Calculated properties

Experimentally, Pd2La2O5 (P42/m) has a volume of 14.05 Å³/atom (diffraction). Within r²SCAN, Pd₂La₂O₅ (P4₂/m, no. 84) is found to have a V/N of 14.1 Å3/atom.